Simulation summary

Formula, Space group, System, Method, Remark, Result, experimental value
RbTlAl2O4, Pbca, -, HSE, -, calculated band gap 4.07 eV, -
Ar (111) on top of 6H SiC (0001)B, -, -, r2SCAN+rVV10, -, work of separation 0.166 J/m²; shortest distance across 3.50 Å; interface dipole -0.226 eV, -
TiFe4Si3, P4/mmm, n-type conduction, r2SCAN+SOC, "The undoped crystal's own electrons and holes change the coefficient by 10 μV/K or more up to 10²⁰ per cm³ at 300 K, up to 10²¹ at 600 K and up to 10²¹ at 900 K, and the second set's often at heavier doping and lower temperature too. Those values, of which some even have their sign reversed, hang on the gap, and on giving electrons and holes the same relaxation time. HSE06 gives these bands a gap of 1.10 eV", Seebeck coefficient at 900 K (doping 1e+18 per cm³) 129 μV/K; Seebeck coefficient at 900 K (doping 1e+19 per cm³) 127 μV/K; Seebeck coefficient at 900 K (doping 1e+20 per cm³) 102 μV/K; Seebeck coefficient at 900 K (doping 1e+21 per cm³) -167 μV/K, -
Mg5ZnO6, C2/m, "Dy on Zn's site, in the growth that favours it most", r2SCAN with HSE06 band edges, -, formation energy with Fermi level at valence band top (charge +1) -1.53 eV; formation energy with Fermi level at valence band top (charge 0) 3.93 eV, -
Y3Mg3IrPt2, P-62m, -, r²SCAN, -, "electrons per atom (filled shells, Y 4d) 2.1; band centre from the Fermi level (filled shells, Y 4d) -2.58 eV; electrons per atom (filled shells, Ir 5d) 8.6; band centre from the Fermi level (filled shells, Ir 5d) -2.47 eV; electrons per atom (filled shells, Pt 5d) 9.2; band centre from the Fermi level (filled shells, Pt 5d) -3.58 eV", -
Ti2Co2Ir2BeZn, R-3m, -, r²SCAN, -, volume 12.6 Å³/atom, -
thallium hafnium bromide, R-3, -, r2SCAN+rVV10, -, mean electron effective mass 1.90 m_e, -
(321) A15 Nb3Te surface, -, -, r²SCAN, -, surface energy 1.76 J/m2, -
WC-type ruthenium monoboride, -, (11-20)-plane biaxial strain: +1.2%, GGA-PBEsol, -, lowest optical phonon at the zone centre (negative if imaginary) 532.9 cm⁻¹, -
Zr9C4O2, P-3c1, -, r²SCAN, -, formation energy -1.28 eV/atom, -
Sr3Ga4, Immm, -, r²SCAN, -, absorption of a small sphere in water (400 to 700 nm) 19 μm²/μm³; absorption of a small sphere in water (700 to 1350 nm) 6.2 μm²/μm³, -
BiSbSe2Te, R-3m, -, PET-OMat-S+D3(BJ) (machine-learned potential), -, volume 29.2 Å³/atom, -
HfRhP, Pnma, -, r²SCAN, -, elastic constant (C44) 118 GPa; elastic constant (C55) 122 GPa; elastic constant (C66) 130 GPa, -
Y8C3NS4, R-3m, -, r²SCAN, -, "electrons per atom (filled shells, Y 4d) 1.7; band centre from the Fermi level (filled shells, Y 4d) -3.17 eV; electrons per atom (filled shells, C 2p) 3.4; band centre from the Fermi level (filled shells, C 2p) -1.89 eV; electrons per atom (filled shells, N 2p) 4.2; band centre from the Fermi level (filled shells, N 2p) -3.29 eV", -
niobium phosphide, P-6m2, -, r²SCAN, -, mean Bader basin volume (Nb) 14.1 Å³; mean Bader basin volume (P) 18.0 Å³, -
manganese disulfide, P-3m1, -, HSE, -, calculated band gap 0.82 eV, MnS2 (Pa-3): band gap 2.0 eV (approximate value quoted from Zhou et al.)
NiCu3, Fm-3m, -, r²SCAN, -, colour CIELAB (L*) 84; colour CIELAB (a*) 0.00; colour CIELAB (b*) 4; colour CIELAB (C*) 4, -
(010) CuCr2O6 surface, P-1, "outermost layer a half layer of Cu, subsurface O", r²SCAN, -, tensile surface stress averaged over directions -1.1 N/m, -
Ga4NP2As, I-42m, [110]–[001] shear strain: +3.6%, HSE, -, mean distance to the nearest neighbour 2.136 Å; shortest distance from N to its first shell of neighbours 1.986 Å; longest distance from N to its first shell of neighbours 2.012 Å, -
LaSn3P4, Pm-3m, -, SCAN, -, formation energy -0.30 eV/atom, -
ScHfZnIn, P4mm, -, r²SCAN, -, unscreened plasma energy of free electrons 3.03 eV; least unscreened plasma energy over polarisations 2.36 eV; lowest plasmon 13.85 eV; sunlight absorbed by an opaque piece 44 %; daylight through a 10 nm film 26 %; width of hyperbolic range 0.00 eV, -
melt-quenched amorphous Mg0.46Si0.29Al0.14Ta0.11O1.525, -, -, a learned potential, -, density 3.553 g/cm³; number density 80.122 atoms/nm³; mean coordination of the cations 4.635, -
Bi2CmO4Cl, P4/mmm, -, r²SCAN, -, volume 17.4 Å³/atom, -
CaBi4Ti4O15, Cmc21, -, r²SCAN, -, electron density of states mass 2.4 m_e; effective density of conduction states at 300 K 9.2e+19 per cm³; distance to the next conduction band 0.00 eV; hole mass 7.5 m_e; hole density of states mass 12 m_e; effective density of valence states at 300 K 1e+21 per cm³, -